Calculated properties

CaYAgSe₂S [Cmcm] was studied in DFT (r2SCAN), where its energy above the hull (EAH) equals 73 meV per atom, its cohesive energy (E_coh) equals 4.56 eV/atom and its ρ equals 5.04 g cm⁻³.
Within DFT (r2SCAN), AcMgTcO6 [P312] is found to have an energy above the hull (EAH) of 50 meV per atom, a cohesive energy (E_coh) of 5.60 eV/atom, a ρ of 5.96 g cm⁻³ and a formation energy with SOC of -2.430 eV/atom.
Within r2SCAN+rVV10, Rb4Ag2SbP [Amm2] is found to have an energy above the hull (EAH) of 8 meV per atom, a cohesive energy (E_coh) of 2.43 eV/atom, a ρ of 4.37 g cm⁻³ and a formation energy with SOC of -0.433 eV/atom.
C₁₃H₁₀Ag₃As₂NO₅ [P-1] was studied in r2SCAN+rVV10, where its energy above the hull (EAH) equals 316 meV per atom, its cohesive energy (E_coh) equals 4.82 eV/atom and its ρ equals 3.10 g cm⁻³.
C11H11CdNO5 [P-1] was studied in r2SCAN+rVV10, where its energy above the hull (EAH) equals 157 meV per atom, its cohesive energy (E_coh) equals 4.94 eV/atom and its ρ equals 1.98 g cm⁻³.
CaScGa [Pnma] was studied in DFT (r2SCAN), where its energy above the hull (EAH) equals 32 meV per atom, its cohesive energy (E_coh) equals 3.45 eV/atom and its ρ equals 3.44 g cm⁻³.
Within r2SCAN+rVV10, KH3Se2O6 [Pbcn] is found to have an energy above the hull (EAH) of 0.0 meV per atom, a cohesive energy (E_coh) of 3.67 eV/atom and a ρ of 3.25 g cm⁻³. In experiments on it, the density is 3.01 g/cm³ (I, 298 K).
RbNa₂RhH₆ [P-3m1] was studied in DFT (r2SCAN), where its energy above the hull (EAH) equals 41 meV per atom, its cohesive energy (E_coh) equals 2.60 eV/atom and its ρ equals 2.35 g cm⁻³.
Within DFT (r2SCAN), cobalt antimony sulfide [Pca2₁] is found to have an energy above the hull (EAH) of 29 meV per atom, a cohesive energy (E_coh) of 3.75 eV/atom, a ρ of 7.09 g cm⁻³ and a formation energy with SOC of -0.339 eV/atom. As measured, it has a density of 7.02 g/cm³ (willyamite).
Within r2SCAN+U, cerium oxyfluoride [P4/nmm] is found to have an energy above the hull (EAH) of 0.0 meV per atom and a ρ of 6.19 g cm⁻³.
Within DFT (r2SCAN), SrLa2GeN4 [Cmcm] is found to have an energy above the hull (EAH) of 95 meV per atom, a cohesive energy (E_coh) of 5.12 eV/atom and a ρ of 5.96 g cm⁻³.
Mo3SCl7 [P3m1] was studied in r2SCAN+U+rVV10 (remark: One compound that might be among its lowest competing phases, Mo15S19 (from the Materials Project, space group P6_3/m, with 68 atoms in its primitive cell), went uncalculated, so the energy above the hull may be too low), where its energy above the hull (EAH) equals 18 meV per atom.
BaCuAmO₂(BO₃) [P4bm] was studied in DFT (r2SCAN), where its energy above the hull (EAH) equals 35 meV per atom, its cohesive energy (E_coh) equals 5.76 eV/atom, its ρ equals 7.84 g cm⁻³ and its formation energy with SOC equals -2.597 eV/atom.
SrGaTaO₅ [C2/c] was studied in DFT (r2SCAN), where its energy above the hull (EAH) equals 0.0 meV per atom, its cohesive energy (E_coh) equals 6.30 eV/atom, its ρ equals 6.36 g cm⁻³ and its formation energy with SOC equals -2.946 eV/atom.
Within r2SCAN+U, Co₂PaReO₈ [Cmmm] is found to have an energy above the hull (EAH) of 48 meV per atom, a ρ of 7.75 g cm⁻³ and a formation energy with SOC of -2.236 eV/atom.
Cs₂CdVBr₆ [Fm-3m] was studied in r2SCAN+U+rVV10, where its energy above the hull (EAH) equals 46 meV per atom and its ρ equals 4.77 g cm⁻³.
Within r2SCAN+rVV10, phosphorus pentachloride [C2/m] is found to have an energy above the hull (EAH) of 0.0 meV per atom, a cohesive energy (E_coh) of 2.51 eV/atom and a ρ of 2.33 g cm⁻³. Experimentally, PCl5 (tetragonal, P4/n) has a density of 2.1 g/cm³.
TlFeCr₂O₈ [C2/m] was studied in r2SCAN+U, where its energy above the hull (EAH) equals 0.0 meV per atom, its ρ equals 4.38 g cm⁻³ and its formation energy with SOC equals -1.603 eV/atom.
Within r2SCAN+rVV10, C12H12N2O16Yb2 [P-1] is found to have an energy above the hull (EAH) of 118 meV per atom, a cohesive energy (E_coh) of 5.21 eV/atom, a ρ of 3.10 g cm⁻³ and a formation energy with SOC of -1.123 eV/atom.
Within r2SCAN+rVV10, Cs₂NaTlSb₂ [Ibam] is found to have an energy above the hull (EAH) of 0.0 meV per atom, a cohesive energy (E_coh) of 2.31 eV/atom, a ρ of 5.18 g cm⁻³ and a formation energy with SOC of -0.546 eV/atom.
Cs₂Ca(CO₃)₂ [R-3m] was studied in DFT (r2SCAN), where its energy above the hull (EAH) equals 0.0 meV per atom, its cohesive energy (E_coh) equals 5.38 eV/atom and its ρ equals 3.90 g cm⁻³.
Within r2SCAN+U, Ba₃Mn₂TaO₉ [C2/m] is found to have an energy above the hull (EAH) of 36 meV per atom, a ρ of 7.28 g cm⁻³ and a formation energy with SOC of -2.861 eV/atom.
BaPbAl₄O₈ [Imm2] was studied in DFT (r2SCAN), where its energy above the hull (EAH) equals 17 meV per atom, its cohesive energy (E_coh) equals 6.01 eV/atom, its ρ equals 4.91 g cm⁻³ and its formation energy with SOC equals -2.989 eV/atom.
Within r2SCAN+rVV10, C12H10Na2O6P2 [C2/c] is found to have an energy above the hull (EAH) of 125 meV per atom, a cohesive energy (E_coh) of 5.19 eV/atom and a ρ of 1.85 g cm⁻³.